Simulation summary

DFT (LDA) predicts that L12 Pt3Ga in Pm-3m (+4.5% shear strain between [110] and [001]) has a density of states within about 0.2 eV of the Fermi level of 0.644 states/eV per atom, a mean Fermi velocity of 3.505 10⁵ m/s, an energy relative to the unstrained cell of 10.78 meV/atom and a shear stress of 5.256 GPa.

DFT (LDA) gives L10 NiFe in P4/mmm a density of states within about 0.2 eV of the Fermi level of 0.741 states/eV per atom, a mean Fermi velocity of 3.893 10⁵ m/s, a spin polarisation near the Fermi level of -4.03 % and a largest spin moment on one atom of 2.305 μB. In the lab, NiFe (alloy, Fm-3m) shows an ordered moment of 2.6 μB (for Fe, neutron diffuse scattering).

DFT (r2SCAN) gives a (010) slab of WPt$_5$ in Cmmm (5.9-Å-thick slab) a density of states within about 0.2 eV of the Fermi level of 1.173 states/eV per atom.

SCAN+rVV10 predicts that Mo$_4$Co$_3$Ir in Pmm2 (under 6 GPa) has a density of states within about 0.2 eV of the Fermi level of 0.856 states/eV per atom.